TaNbP2 (Imm2), -1% uniaxial strain along [100] | PBE | cell length a 3.299 angstrom | lattice constant b 3.361 angstrom | c-axis lattice parameter 11.47 angstrom | theoretical density 8.769 g/cm^3 | mean nearest-neighbor separation 2.536 angstrom | minimum first-shell coordination distance d_min of Nb 2.531 angstrom
Ba2OTe (P4/nmm) | an optimally tuned hybrid with spin-orbit coupling | calculated VBM–CBM gap 3.14 eV; vs experiment: band gap 2.93 eV (single crystal, optical absorption edge)
Y2Si (R-3m) | PBE | DOS within ~0.2 eV of EF 1.097 states/eV per atom | Fermi-surface average of vF 2.484 10⁵ m/s
Zr4Ni3CuPb4 (P-43m) | r2SCAN with the coupling to phonons | electronic specific heat coefficient γ calculated with r2SCAN 10.75 mJ/(mol K²)
Σ5(310) boundary in vanadium decorated with boron and nitrogen | VASP (PBEsol) | GB energy -0.799 J/m² | energy change on solute segregation -1.65 eV per solute | embrittling energy -0.939 eV per solute
B6O (R-3m), -1% biaxial strain in the (0001) plane | PBEsol | strain-induced change in total energy 3.447 meV/atom | mean in-plane stress (negative in compression) -7.383 GPa
BiSbSTe2 (Cm) | PBEsol (remark: doubtful: the gap is so narrow that the bands may be inverted) | hole effective mass (harmonic mean over directions) 0.193 m_e
LuOCl (R-3m) | r2SCAN+rVV10 (remark: without LO-TO splitting) | highest phonon wavenumber at q = 0 (without LO–TO splitting) 506 cm⁻¹
VOBr (Pmmn) | r2SCAN+U+rVV10 | formation energy per atom -1.87 eV/atom
CaGaGeH (P3m1) | HSE06 | calculated Eg (direct) 1.769 eV
A15 Mo3Ir | r2SCAN | V/N 15.3 Å^3/atom
BGaAl2N4 (I-4) | PBEsol | hole effective mass (harmonic mean over directions) 0.616 m_e | shear modulus (VRH average) 144.5 GPa | E_Hill 358.7 GPa | C11 358.1 GPa | C12 162.3 GPa
CuAuBr4 (P42/m) | r2SCAN+rVV10 | theoretical density 5.51 g/cm^3 | signed distance to the hull of all other phases (positive above) 31 meV/atom | cohesive energy per atom 2.57 eV/atom
WGeSi (I4mm) | MACE-MPA-0 (machine-learned potential) | formation energy per atom -0.13 eV/atom
Na2Li2TeSe (R3m), (11-20) face, 9.4 Å film | r2SCAN+D3(BJ) | surface ionization potential 4.64 eV
NiMn2VO6 (R-3) | r2SCAN+rVV10 (remark: the magnetic order is undecided) | largest atomic magnetic moment 3.73 Bohr magnetons | μ0M 0.60 T | absolute spin polarisation at the Fermi level 100 % | FM stabilisation energy against the most favourable competing order -45 meV per magnetic atom
α-NaAlH4 | r2SCAN | theoretical density 1.32 g/cm^3 | signed distance to the hull of all other phases (positive above) -14 meV/atom | cohesive energy per atom 2.54 eV/atom; vs experiment: density 1.28 g/cm³ (tetragonal)
LiMgAs (F-43m) | HSE06 | calculated direct gap Eg^dir 2.50 eV
ZnHgTe2 (P-4m2) | PBEsol | V/N 31.2 Å^3/atom
Rb2MgGeBr6 (Pc) | at 0 K, r2SCAN+rVV10 | maximum rij^S 46.59 pm/V | maximum clamped electro-optic figure of merit n³r 364.2 pm/V | maximum clamped EO figure of merit n³r/εr (εr in the field direction) 27.10 pm/V
NaV2O3 (P1) | r2SCAN+U | theoretical density 4.59 g/cm^3
ZnTe with P impurities at 10^17 cm⁻³, grown at 700 °C under conditions corresponding to 0.5 on a scale from anion-poor (0) to anion-rich (1) | VASP (PBEsol) (remark: in holes, at the solubility limit) | log₁₀ of the upper limit on doping in cm⁻³ 19.68
Cs2PdS2 (Immm) | optB86b-vdW | theoretical density 5.10 g/cm^3 | signed distance to the hull of all other phases (positive above) -46 meV/atom
RbLuSe2 (R-3m), on the lattice of RbLuS2 | PBEsol | calculated VBM–CBM gap 1.35 eV